## MgSbF5 (space group C2/c)
an optimally tuned hybrid with spin-orbit coupling results
theoretical band gap: 8.24 eV

## SrPbNdCoTi2O9 (space group P3c1)
r2SCAN+rVV10 results
ΔH_f: -2.89 eV atom⁻¹

## YCrMnSi2 (space group I-4m2)
r2SCAN meta-GGA results
plasma frequency ω_p: 2.28 eV
root-mean-square Fermi velocity: 3.16 ×10⁵ m/s
ρ_0λ product: 31.3 ×10⁻¹⁶ Ω m²
lowest free-carrier plasma energy: 2.20 eV
maximum plasma frequency: 2.43 eV
electrical resistivity times electron mean free path (ρ·λ) for transport along the best axis: 26.7 ×10⁻¹⁶ Ω m²

## AlGa₄Mg (space group C2/m)
r2SCAN meta-GGA results
avg. Bader vol. (Mg): 6.7 Å³
avg. Bader vol. (Ga): 21.8 Å³
avg. Bader vol. (Al): 14.7 Å³

## InB₃Sb₄ (space group P4̄m2)
HSE06 hybrid DFT results
density of electronic states g(E) within roughly 0.2 eV on either side of the Fermi level: 0.028 states/eV per atom

## anti-Th3P4-type La₄Sb₃
r2SCAN meta-GGA results
TCR at 300 K: 0.34 % per K
77 K resistivity: 40 μΩ·cm
8 nm wire resistivity at 300 K along the best of three axes: 220 μΩ·cm
current-weighted electron mean free path at 300 K: 1.5 nm
Drude relaxation time at 300 K: 6.0 fs
electronic part of the thermal conductivity at 300 K derived from the electrical resistivity via the W–F law: 3.9 W/(m·K)

## In₂Li₂SiS₆ (space group Cc)
HSE06 hybrid DFT results
theoretical band gap: 3.30 eV
experimental value: band gap = 3.61 eV (powder)

## MgCu₂GeSe₄ (space group I4̄2m)
r2SCAN meta-GGA results
remark: signs depend on the cell's orientation
piezoelectric coefficient d14: -1.9 pC/N
piezoelectric coefficient d36: -2.0 pC/N